DFT results

formula  symmetry  case  method  result  experimental value
rocksalt BrK  -  -  DFT (PBE)  isotropically averaged linear thermal expansion coefficient (TEC) at 300 K 43.56 10⁻⁶/K; overall Grueneisen parameter (T = 300 K) 1.630; isobaric heat capacity at 300 K 52.30 J/(mol K); third-law entropy at 298.15 K 99.36 J/(mol K)  linear thermal expansion coefficient = 43 10⁻⁶/K (cubic, single crystal), Grüneisen parameter = 1.46 (NaCl structure, 298 K, thermal expansion data), heat capacity = 53.6 J/(mol K) (298 K), standard entropy = 95.9 J/(mol K) (298 K)
Al3N4Sc  Pm-3m, No. 221  -  PET-OMAD-S (machine-learned potential)  isotropically averaged linear thermal expansion coefficient (TEC) at 300 K 7.389 10⁻⁶/K; overall Grueneisen parameter (T = 300 K) 1.694; isobaric heat capacity at 300 K 143.20 J/(mol K); third-law entropy at 298.15 K 106.48 J/(mol K)  -
CsCl-type MoTa  -  -  PET-OMAD-S (machine-learned potential)  isotropically averaged linear thermal expansion coefficient (TEC) at 300 K 7.099 10⁻⁶/K; overall Grueneisen parameter (T = 300 K) 1.898; isobaric heat capacity at 300 K 47.94 J/(mol K); third-law entropy at 298.15 K 67.62 J/(mol K)  -
AgGaI4  I-4  -  a learned potential, quasi-harmonic to first order, at constant pressure, on a structure that the potential relaxed and DFT didn't  MLIP-predicted specific heat at constant pressure at 300 K 150.6 J/(mol K)  -
Ca4Ge6Ni7  Im-3m, No. 229  -  a learned potential, quasi-harmonic to first order, at constant pressure, on a structure that the potential relaxed and DFT didn't  MLIP-predicted specific heat at constant pressure at 300 K 408 J/(mol K)  -
CaLaGe3  Cmcm  -  a learned potential, harmonic, at constant volume, on a structure that the potential relaxed and DFT didn't  lattice specific heat C_v at 298 K (harmonic phonons, ML potential) 119.5 J/(mol K)  -
OSc4Se5  C2/m, No. 12  element: O  a learned potential, harmonic, on a structure that the potential relaxed and DFT didn't  ω_upper/ω_lower of the lowest phonon gap (MLIP, 1 if none) 1.18; ZPE (MLIP) 36.1 meV per atom; harmonic lattice entropy at 298 K from ML force field phonons 322 J/(mol K); O-projected average phonon frequency ⟨ω⟩ (ML potential) 345 cm-1; MLIP-predicted per-axis RMS thermal displacement of O atoms at 298 K 0.137 Å  -
HfLa3Sb5  P63/mcm, No. 193  -  PBEsol, harmonic  ω_upper/ω_lower for the first phonon band gap (PBEsol, 1 if none) 1; PBEsol zero-point energy 20.2 meV per atom; vibrational entropy at 298 K (PBEsol) 385.2 J/(mol K)  -
B4Ir5Tm2  Fmmm, No. 69  -  r2SCAN, quasi-harmonic to first order, at constant pressure, with the electrons' part, if any  constant-pressure heat capacity C_p at 300 K computed with the r2SCAN functional 234 J/(mol K)  -
anti-CdCl2-type Cs2O  R-3m  at 4.5 GPa  DFT (PBEsol)  third-law entropy at 298.15 K 128.94 J/(mol K)  Cs2O (R-3m) at ambient pressure: standard entropy = 35.1 cal/(mol K) (298 K)
Ni3O6U  C2/m, No. 12  -  PET-OMat, harmonic (on a structure that the potential relaxed and DFT didn't)  ω_upper/ω_lower of the lowest phonon gap (MLIP, 1 if none) 1; ZPE (MLIP) 60.0 meV per atom; harmonic lattice entropy at 298 K from ML force field phonons 203 J/(mol K); lattice specific heat C_v at 298 K (harmonic phonons, ML potential) 200 J/(mol K)  -
Ba2IrNbO6  Fm-3m, No. 225  -  PET-MAD, harmonic (on a structure that the potential relaxed and DFT didn't)  ω_upper/ω_lower of the lowest phonon gap (MLIP, 1 if none) 1.26; ZPE (MLIP) 57.5 meV per atom; harmonic lattice entropy at 298 K from ML force field phonons 228 J/(mol K); lattice specific heat C_v at 298 K (harmonic phonons, ML potential) 202 J/(mol K)  -
Ga2Ge3Tm3  Cmcm, No. 63  -  a learned potential, quasi-harmonic to first order, at constant pressure, on a structure that the potential relaxed and DFT didn't  MLIP-predicted specific heat at constant pressure at 300 K 196.0 J/(mol K)  -
Ac2PI  R-3m  -  r2SCAN, harmonic  r2SCAN ratio of the top to the bottom of the first phonon gap (1 if gapless) 2.09; zero-point energy (r2SCAN) 22.1 meV per atom; DFT (r2SCAN) vibrational entropy at T = 298 K 178.0 J/(mol K); lattice specific heat at 298 K in the harmonic approximation (r2SCAN) 96.0 J/(mol K)  -
KNa5Nb2O8  Pm, No. 6  -  PET-MAD, harmonic (on a structure that the potential relaxed and DFT didn't)  ω_upper/ω_lower of the lowest phonon gap (MLIP, 1 if none) 1.02; ZPE (MLIP) 56.4 meV per atom; harmonic lattice entropy at 298 K from ML force field phonons 392 J/(mol K); lattice specific heat C_v at 298 K (harmonic phonons, ML potential) 325 J/(mol K)  -
Cu3Au-type Pt3Sn  -  -  DFT (PBEsol)  lowest ω_opt(Γ) (< 0 if imaginary) 91.09 cm-1; isotropically averaged linear thermal expansion coefficient (TEC) at 300 K 11.56 10⁻⁶/K; overall Grueneisen parameter (T = 300 K) 3.177; isobaric heat capacity at 300 K 101.28 J/(mol K); third-law entropy at 298.15 K 173.92 J/(mol K)  -
KCdAs  P4/nmm  -  DFT (PBEsol)  lowest ω_opt(Γ) (< 0 if imaginary) 63.58 cm-1; isotropically averaged linear thermal expansion coefficient (TEC) at 300 K 22.43 10⁻⁶/K; basal-plane linear expansion coefficient α_⊥ at 300 K 22.01 10⁻⁶/K; linear thermal expansion coefficient parallel to the c axis at 300 K 23.28 10⁻⁶/K; overall Grueneisen parameter (T = 300 K) 1.308; isobaric heat capacity at 300 K 74.82 J/(mol K)  -
Cl2KNa  Imma, No. 74  element: Na  a learned potential, harmonic, at constant volume, on a structure that the potential relaxed and DFT didn't  lattice specific heat C_v at 298 K (harmonic phonons, ML potential) 96.0 J/(mol K)  -
L12 AuCu3  Pm-3m, No. 221  -  DFT (PBEsol)  isotropically averaged linear thermal expansion coefficient (TEC) at 300 K 13.64 10⁻⁶/K; overall Grueneisen parameter (T = 300 K) 2.244; isobaric heat capacity at 300 K 98.60 J/(mol K); third-law entropy at 298.15 K 143.08 J/(mol K)  linear thermal expansion coefficient = 15.9 10⁻⁶/K (Cu3Au I, ordered, 293 K), heat capacity = 24.5 J/(mol K) for Cu0.75Au0.25 (298.15 K, isothermal calorimetry), standard entropy = 37.15 J/(mol K) for Cu0.75Au0.25 (S(298.15 K) - S(0) from isothermal calorimetry)
BaBe3O4  P-62c, No. 190  -  PBEsol, quasi-harmonic to first order, at constant pressure  C_p at 300 K (PBEsol) 128.8 J/(mol K)  -
TlMnF4·H2O  C2/c  -  harmonic phonons (r2SCAN+U, with PBEsol+U's Born charges)  vibrational entropy at 298 K (r2SCAN+U) 230.4 J/(mol K); wavenumber of the softest cell-doubling mode from r²SCAN+U (negative when imaginary) 20 cm-1; ratio of upper to lower edge of the lowest phonon band gap (r2SCAN+U, 1 if no gap) 1.05; ω_max(Γ) (r2SCAN+U, no LO-TO splitting) 3578 cm-1; r2SCAN+U most negative phonon frequency (0 if no imaginary modes) 0 cm-1; lowest optical phonon frequency at Γ from r2SCAN+U (negative if imaginary) 30 cm-1  -
C2TeY2  C2/m, No. 12  -  PBEsol, harmonic  ω_upper/ω_lower for the first phonon band gap (PBEsol, 1 if none) 1.61; PBEsol zero-point energy 56.4 meV per atom; vibrational entropy at 298 K (PBEsol) 140.5 J/(mol K); harmonic C_v(298 K) from PBEsol 103.5 J/(mol K)  -
AuKS2  P4/mbm, No. 127  element: K  PBEsol, harmonic  ω_upper/ω_lower for the first phonon band gap (PBEsol, 1 if none) 1.33; PBEsol zero-point energy 32.5 meV per atom; vibrational entropy at 298 K (PBEsol) 144.0 J/(mol K); K-projected mean phonon frequency from PBEsol 102 cm-1; potassium mean force constant ⟨F⟩ calculated with PBEsol 25 N/m; K RMS thermal displacement per Cartesian direction at 0 K from PBEsol 0.0677 Å  -
Ge2Hf2Pd  I4/mmm, No. 139  element: Ge  a learned potential, harmonic, at constant volume, on a structure that the potential relaxed and DFT didn't  lattice specific heat C_v at 298 K (harmonic phonons, ML potential) 119.5 J/(mol K)  -
matlockite-type BaClF  -  at 1.5 GPa  DFT (PBEsol)  lowest ω_opt(Γ) (< 0 if imaginary) 81.72 cm-1; isotropically averaged linear thermal expansion coefficient (TEC) at 300 K 18.42 10⁻⁶/K; basal-plane linear expansion coefficient α_⊥ at 300 K 22.03 10⁻⁶/K; linear thermal expansion coefficient parallel to the c axis at 300 K 11.20 10⁻⁶/K; overall Grueneisen parameter (T = 300 K) 1.725; isobaric heat capacity at 300 K 72.57 J/(mol K)  -
Ba2GaPd4Sn  Pmm2, No. 25  -  PBEsol, quasi-harmonic to first order, at constant pressure, with the electrons' part, if any  C_p at 300 K (PBEsol) 199.2 J/(mol K)  -
Tb3Rh2Pd2In  P4/mmm  -  a learned potential, quasi-harmonic to first order, at constant pressure, on a structure that the potential relaxed and DFT didn't  MLIP-predicted specific heat at constant pressure at 300 K 199.2 J/(mol K)  -
H3HfV  P4/nmm, No. 129  element: H  PBEsol, harmonic, at constant volume  harmonic C_v(298 K) from PBEsol 53.5 J/(mol K)  -
ε-TiH2  I4/mmm  -  DFT (PBEsol)  isotropically averaged linear thermal expansion coefficient (TEC) at 300 K 5.535 10⁻⁶/K; overall Grueneisen parameter (T = 300 K) 1.133; isobaric heat capacity at 300 K 27.762 J/(mol K); third-law entropy at 298.15 K 26.658 J/(mol K)  heat capacity = 30.3 J/(mol K) (298.15 K), standard entropy = 29.7 J/(mol K) (298.15 K); TiH2 (Fm-3m): linear thermal expansion coefficient = 12.53 10⁻⁶/K (powder, 303 to 673 K, in-situ EXAFS)
GaNiPd2Zn4  I4/mcm, No. 140  -  a learned potential, quasi-harmonic to first order, at constant pressure, on a structure that the potential relaxed and DFT didn't  MLIP-predicted specific heat at constant pressure at 300 K 196.0 J/(mol K)  -
LuBiF6  P-6  -  PET-MAD, harmonic (on a structure that the potential relaxed and DFT didn't)  ω_upper/ω_lower of the lowest phonon gap (MLIP, 1 if none) 1; ZPE (MLIP) 44.6 meV per atom; harmonic lattice entropy at 298 K from ML force field phonons 208.8 J/(mol K); lattice specific heat C_v at 298 K (harmonic phonons, ML potential) 176.0 J/(mol K)  -
luzonite-type InGa3P4  P-43m  -  PET-OMAD-S (machine-learned potential)  isotropically averaged linear thermal expansion coefficient (TEC) at 300 K 4.911 10⁻⁶/K; overall Grueneisen parameter (T = 300 K) 0.640; isobaric heat capacity at 300 K 177.92 J/(mol K); third-law entropy at 298.15 K 229.84 J/(mol K)  -